First-principles data

RhAgCu<sub>2</sub> [#156]
functional: PBEsol
softest optical mode frequency at q = 0 (negative if unstable): 61.81 cm-1
ab-plane electron-phonon resistivity at 300 K: 8.954 μΩ cm
total EPC strength λ: 0.327
300 K electron mean free path: 9.809 nm

rubidium iron chloride RbFeCl3 [P63/mmc, hexagonal]
functional: r2SCAN
ρ<sub>calc</sub>: 3.18 g/cm^3
E<sub>coh</sub> per atom: 3.47 eV atom⁻¹

RbNa3TiS4 [R3m]
functional: HSE06
calculated band gap E<sub>g</sub>: 3.91 eV

CrSiTe<sub>3</sub> [#148], free-standing 2D crystal, 2-layer stack
functional: rev-vdW-DF2
cleavage energy E<sub>cl</sub>: 0.32 J/m^2

crystal of CuInS<sub>2</sub> grown at anion share 1, copper share 1 and a temperature of 350 °C, with sodium doping of 10^15 per cm³
functional: VASP (PBEsol)
log10 of the hole concentration in cm⁻³: 19.92
log10(compensating charge concentration [cm^-3]): 13.65
supersaturation Δμ: -0.0924 eV

PdPtZn<sub>2</sub> [#123]
functional: r2SCAN
E<sub>form</sub>: -0.62 eV atom⁻¹

FeTiF<sub>8</sub> [#65]
functional: r2SCAN+U+rVV10
ρ<sub>calc</sub>: 3.46 g/cm^3

Mo<sub>2</sub>SSe<sub>3</sub> [#10], free-standing 2D crystal, 2-layer stack
functional: PET-MAD-S 1.6+D3(BJ) (machine-learned potential)
cleavage energy E<sub>cl</sub>: 0.45 J/m^2

Bi<sub>2</sub>UO<sub>6</sub> [#164]
functional: r2SCAN
ρ<sub>calc</sub>: 9.99 g/cm^3
E<sub>coh</sub> per atom: 5.21 eV atom⁻¹

RbHClF [#31]
functional: r2SCAN
optical dielectric constant: 2.09
frequency of the lowest Γ-point optical mode: 33 cm-1
frequency of the highest optical mode at the Γ point (LO–TO splitting included): 2824 cm-1
average frequency ω<sub>avg</sub> of the polar lattice vibrations: 83 cm-1

Al<sub>4</sub>AsP<sub>3</sub>O<sub>16</sub> [#82]
functional: LDA
remark: doubtful
harmonic average of the effective mass of holes over crystal directions: 5.069 m₀

LiCrVF<sub>6</sub> [#163]
functional: r2SCAN+U
average volume per atom: 10.6 Å³ per atom

Mg<sub>2</sub>SiO<sub>4</sub> [#51]
functional: r2SCAN
average volume per atom: 9.9 Å³ per atom
measured: Mg2SiO4 (Pnma): volume 10.34 Å³/atom (diffraction)

K<sub>6</sub>Au<sub>2</sub>SiO<sub>4</sub> [#216]
functional: r2SCAN+rVV10
ρ<sub>calc</sub>: 3.74 g/cm^3
energy relative to the most stable decomposition products: 263 meV/atom
E<sub>coh</sub> per atom: 3.64 eV atom⁻¹

NaNGeO [#160]
functional: vdW-DF2
harmonic average of the effective mass of holes over crystal directions: 1.577 m₀

NiMn<sub>4</sub>S<sub>5</sub> [#87]
functional: r2SCAN+rVV10
electron effective mass m*: 5.42 m₀